DFT results

B13C2 (R-3m) by r²SCAN -> rate of change of the top mode's frequency with pressure 4.1 cm-1/GPa, Grüneisen parameter of the highest-frequency mode 0.60, γ_min for phonon modes with ω ≥ 50 cm-1 -0.98, incompressibility 229 GPa; vs observed: bulk modulus = 222 GPa (trigonal boron carbide, ordered, single crystal, 293 K, single-crystal XRD in diamond anvil cell)
cubic Hf3SiO8 (P-43m) by r²SCAN -> rate of change of the top mode's frequency with pressure 3.5 cm-1/GPa, Grüneisen parameter of the highest-frequency mode 1.06, γ_min for phonon modes with ω ≥ 50 cm-1 0.07, incompressibility 253 GPa
La4N2Se2S (C2/m) by r²SCAN -> rate of change of the top mode's frequency with pressure 3.0 cm-1/GPa, Grüneisen parameter of the highest-frequency mode 0.30, γ_min for phonon modes with ω ≥ 50 cm-1 0.06, incompressibility 57 GPa
GeV2O4F2 (Pnma) by r2SCAN+U -> rate of change of the top mode's frequency with pressure 5.7 cm-1/GPa, Grüneisen parameter of the highest-frequency mode 0.80, γ_min for phonon modes with ω ≥ 50 cm-1 -0.62, incompressibility 116 GPa
tetragonal IrTi3O (I4/mcm) by r²SCAN (remark: In frozen waves, with the same functional and other k-points, the mode nearest to the one at 3 cm⁻¹ lies at 26i, so that frequency is doubtful) -> rate of change of the top mode's frequency with pressure 6.6 cm-1/GPa, Grüneisen parameter of the highest-frequency mode 2.40, γ_min for phonon modes with ω ≥ 50 cm-1 0.61, incompressibility 208 GPa
thiospinel Ti2CuS4 (Fd-3m) by r²SCAN -> rate of change of the top mode's frequency with pressure 7.1 cm-1/GPa, Grüneisen parameter of the highest-frequency mode 1.77, γ_min for phonon modes with ω ≥ 50 cm-1 0.2, incompressibility 100 GPa
tetragonal MnCs3Br5 (I4/mcm) by r2SCAN+U+rVV10 -> rate of change of the top mode's frequency with pressure 5.8 cm-1/GPa, Grüneisen parameter of the highest-frequency mode 0.34, γ_min for phonon modes with ω ≥ 50 cm-1 0.31, incompressibility 14 GPa
orthorhombic MgBa4Si2N6 (Fddd) by r²SCAN -> rate of change of the top mode's frequency with pressure 7.0 cm-1/GPa, Grüneisen parameter of the highest-frequency mode 0.65, γ_min for phonon modes with ω ≥ 50 cm-1 -0.5, incompressibility 80 GPa
orthorhombic molybdic anhydride by r2SCAN+rVV10 -> rate of change of the top mode's frequency with pressure 1.6 cm-1/GPa, Grüneisen parameter of the highest-frequency mode 0.06, γ_min for phonon modes with ω ≥ 50 cm-1 -0.61, incompressibility 41 GPa
rock-salt cadmium(II) telluride by r2SCAN+rVV10 -> rate of change of the top mode's frequency with pressure 7.1 cm-1/GPa, Grüneisen parameter of the highest-frequency mode 5.20, γ_min for phonon modes with ω ≥ 50 cm-1 5.2, incompressibility 57 GPa; vs observed: bulk modulus = 68.7 GPa (6-coordinate, high-pressure phase)
trigonal SmLi3Sb2 (P-3m1) by r²SCAN -> rate of change of the top mode's frequency with pressure 10.9 cm-1/GPa, Grüneisen parameter of the highest-frequency mode 1.28, γ_min for phonon modes with ω ≥ 50 cm-1 1.0, incompressibility 45 GPa
Al5La3O12 garnet by r²SCAN -> rate of change of the top mode's frequency with pressure 4.7 cm-1/GPa, Grüneisen parameter of the highest-frequency mode 1.01, γ_min for phonon modes with ω ≥ 50 cm-1 0.4, incompressibility 172 GPa
tetragonal FeCuCa2O3Se (P4/nmm) by r²SCAN -> rate of change of the top mode's frequency with pressure 4.8 cm-1/GPa, Grüneisen parameter of the highest-frequency mode 0.72, γ_min for phonon modes with ω ≥ 50 cm-1 0.56, incompressibility 102 GPa
cubic AlNb6Te (Pm-3) by r²SCAN -> rate of change of the top mode's frequency with pressure 3.0 cm-1/GPa, Grüneisen parameter of the highest-frequency mode 1.83, γ_min for phonon modes with ω ≥ 50 cm-1 1.5, incompressibility 172 GPa
hexagonal Mo3Mn2O8 (P6_3mc) by r2SCAN+U -> rate of change of the top mode's frequency with pressure 3.2 cm-1/GPa, Grüneisen parameter of the highest-frequency mode 0.66, γ_min for phonon modes with ω ≥ 50 cm-1 0.2, incompressibility 170 GPa
AuBe5-type Ni5Zr by r²SCAN -> rate of change of the top mode's frequency with pressure 4.0 cm-1/GPa, Grüneisen parameter of the highest-frequency mode 1.97, γ_min for phonon modes with ω ≥ 50 cm-1 0.3, incompressibility 197 GPa